Calculated properties

DFT (r2SCAN) predicts that cubic silver selenide (Fm-3m) has a ΔH_f of -0.1 eV per atom. As measured, Ag2Se (P212121) has a formation enthalpy of -43 kJ/mol (298 K, thermochemical tables).